DFT results

Formula & Symmetry & System & Theory & Remark & Result & experimental value \\
\hline
Zr4AlGe & P4/mcc & - & DFT (r2SCAN) & - & compression modulus 114 GPa & - \\
NaAuScTe$_3$ & Cmcm, No. 63 & - & hybrid DFT (HSE06) & - & computed SOC-corrected band gap 0.00 eV & - \\
FeW(PO$_4$)$_2$ & P2$_1$/m, No. 11 & - & r²SCAN+U shifted to the HSE06 gap & - & RI at 589 nm (vibration direction 36° from a) 1.84; n (λ = 589 nm, E at 39° to c) 1.87; refractive index n$_b$ at 589 nm 1.88 & - \\
elemental silicon-I & - & pair made of an interstitial hydrogen atom and substitutional platinum & hybrid DFT (HSE06) & - & E$_b$ (Fermi level at the valence band maximum, positive = bound) 0.77 eV; E$_b$ (Fermi level in the middle of the gap, positive = bound) 1.45 eV; E$_b$ (Fermi level at the conduction band minimum, positive = bound) 1.49 eV; E$_b$ (neutral pair from neutral constituents, positive = bound) 1.83 eV & - \\
CdAlSbS & R3m, No. 160 & vacant aluminum site, in the growth limit that most favours this defect & r²SCAN+rVV10 with HSE06 band edges & further charges may be stable & ΔH$_f$ (E$_F$ = E$_{VBM}$ + E$_g$/2) 2.69 eV & - \\
GaAlNiCoIr$_2$Hf$_2$ & I2$_1$2$_1$2$_1$ & - & MACE-MPA-0 (machine-learned potential) & doubtful: it relaxed to a cell whose proportions differ from the given one's by over 8% & ΔE$_f$ -0.72 eV per atom & - \\
La$_2$Cu$_3$ZnGe$_4$ & P$\bar{4}$m2, No. 115 & - & DFT (r2SCAN) & - & ε$_2$^inter(0.5 eV) 79; ε$_2$^inter(0.75 eV) 40; ε$_2$^inter(1 eV) 23; ε$_2$^inter(1.25 eV) 16; ε$_2$^inter(1.5 eV) 17; ε$_2$^inter(2 eV) 21 & - \\
La$_3$Re$_2$O$_9$ & P$\bar{1}$, No. 2 & - & DFT (r2SCAN) & - & volume per atom 13.9 A^3/atom & volume = 13.81 Å³/atom (diffraction) \\
Li2In3Ge3 & P63cm & - & DFT-PBEsol & - & compression modulus 47 GPa & - \\
MgAsS$_2$Br & C2/m, No. 12 & - & r²SCAN+rVV10 & - & effective hole mass for density of states calculations 3.9 m_e; VB effective density of states at room temperature 1.9e+20 cm^-3; energy separation ΔE to the next valence band 0.08 eV & - \\
FeAsP & Pmn2$_1$, No. 31 & for T = 600 K & DFT (r2SCAN) & - & third-order anharmonic force in classically sampled thermal configurations as a percent of the harmonic force 16; four-phonon scattering as a percentage of all scattering of heat-carrying phonons 8; percentage contribution of tunneling to thermal conductivity 1 & - \\
AlCoAg$_{14}$ & Cmmm, No. 65 & - & PET-OMat-S (machine-learned potential) & - & compression modulus 93 GPa & - \\
Bi$_2$MgFeO$_6$ & R3, No. 146 & - & r²SCAN+U & - & convex hull distance ΔE$_{hull}$ 78 meV per atom; calculated density 7.85 g/cm³; formation energy with SOC -1.580 eV per atom & - \\
TiO(SO$_4$)·H$_2$O(101) surface & P2$_1$2$_1$2$_1$, No. 19 & terminated by half a plane of O over 2 O and O, from the bulk band edges & hybrid DFT (HSE06) & - & surface electron affinity (EA) 4.83 eV & - \\
HfZrO$_2$Se$_2$ & Pmm2, No. 25 & external pressure of 5 GPa & DFT-PBEsol & doubtful & orientationally averaged electronic relative permittivity ε$_r$,∞ 10.85; directionally averaged long-wavelength refractive index 3.293 & - \\
Y$_3$MnGa$_{12}$ & P4/mmm, No. 123 & - & DFT (r2SCAN) & - & worst-axis ρ$_{0λ}$ 16.9 ×10⁻¹⁶ Ω m²; spin polarization of the current -9 % & - \\
Pm$_6$ZnSi$_2$S$_{14}$ & P3, No. 143 & - & DFT (r2SCAN) & - & mean Bader effective charge Q$_B$ of Pm 1.98 e; mean Bader effective charge Q$_B$ of Zn 0.98 e; mean Bader effective charge Q$_B$ of Si 2.72 e; mean Bader effective charge Q$_B$ of S -1.31 e & - \\
Sc$_4$Ag$_2$CuAl & R$\bar{3}$m, No. 166 & magnesium substitutional on silver, on 1 of 8 sublattice sites & DFT-PBEsol & - & density of states N(E) averaged over approximately E$_F$ ± 0.4 eV 0.894 states/eV per atom & - \\
Gd(SO4)Cl & P21/c & at 300 K & DFT (r2SCAN) & - & grain-interior phonon thermal conductivity parallel to a at 100 nm grain size 0.91 W/m·K; κ$_L$ along c in a single 100 nm grain 1.0 W/m·K & - \\
orthorhombic perovskite terbium scandate & - & - & DFT (r2SCAN) & - & compression modulus 181 GPa & - \\
GeSi$_2$Se$_6$ & C2/c, No. 15 & for T = 600 K & r²SCAN+rVV10 & - & third-order anharmonic force in classically sampled thermal configurations as a percent of the harmonic force 23; four-phonon scattering as a percentage of all scattering of heat-carrying phonons 20; percentage contribution of tunneling to thermal conductivity 20 & - \\
Ag$_5$Cr$_2$F$_{12}$ & C2/m, No. 12 & - & r²SCAN+U & - & ΔE$_f$ -1.97 eV per atom & - \\
Sr$_2$CaSnSe$_4$ & P2/m, No. 10 & holes & r²SCAN with spin–orbit coupling & - & (PF/τ)_max (300 K) 9.3 ×10¹⁰ W/(m K² s); (PF/τ)_max (600 K) 23 ×10¹⁰ W/(m K² s); (PF/τ)_max (900 K) 31 ×10¹⁰ W/(m K² s) & - \\
NiAs-type aluminum monophosphide & P6$_3$/mmc, No. 194 & - & DFT (r2SCAN) & - & Al root mean square displacement (1D RMSD) at 0 K 0.055 Å; P root mean square displacement (1D RMSD) at 0 K 0.048 Å & - \\
LaCu$_4$Zn$_2$ & I4/mmm, No. 139 & - & DFT (r2SCAN) & - & free-carrier plasma frequency 4.92 eV; root-mean-square Fermi velocity 5.79 ×10⁵ m/s; bulk resistivity × electron mean free path 12.5 ×10⁻¹⁶ Ω m²; plasma frequency along the direction where it is lowest 4.77 eV; ω$_p$,max 5.20 eV; resistivity × MFP along the best axis 10.4 ×10⁻¹⁶ Ω m² & - \\
TlAsF$_6$ (thallium(I) hexafluoroarsenate) & R$\bar{3}$, No. 148 & - & DFT (r2SCAN) & - & hole effective mass m$_h$* in the (001) plane 4.7 m_e; c-axis hole effective mass 3.0 m_e & - \\
Hf$_7$ZrO$_{16}$ & P$\bar{1}$, No. 2 & niobium substitutional on hafnium, crystallographic site 2i, (x, y, z) = (0.33, 0.09, 0.97) & r²SCAN with HSE06 band edges & - & photoluminescence linewidth at room temperature for recombination of a valence-band hole with the defect in charge state 0 0.63 eV & - \\
hafnon (hafnium(IV) silicate) & - & pair made of a vacant hafnium site and a titanium substitutional on hafnium & PBE0 & Ti_Hf–v_Hf(-4) may not be converged; Ti_Hf–v_Hf(-5) may not be converged & (4-/5-) level relative to the valence band maximum 5.94 eV & - \\
Hf$_3$Sn & P6$_3$/mmc, No. 194 & - & DFT (r2SCAN) & - & volume per atom 21.5 A^3/atom & - \\
MgTiNi2 & Fm-3m & - & DFT (r2SCAN) & - & compression modulus 140 GPa & - \\
Gd$_{0.25}$Sc$_{0.75}$AlO$_3$ & Pnma, No. 62 & random alloy & DFT (r2SCAN) & - & mean abs. μ$_{spin}$ in Gd spheres 6.82 μ_B & - \\
Cu$_7$P & Fm$\bar{3}$m, No. 225 & - & DFT (r2SCAN) & - & zz component of the P electric-field-gradient tensor in its principal axis system 0.00 ×10²¹ V/m² & - \\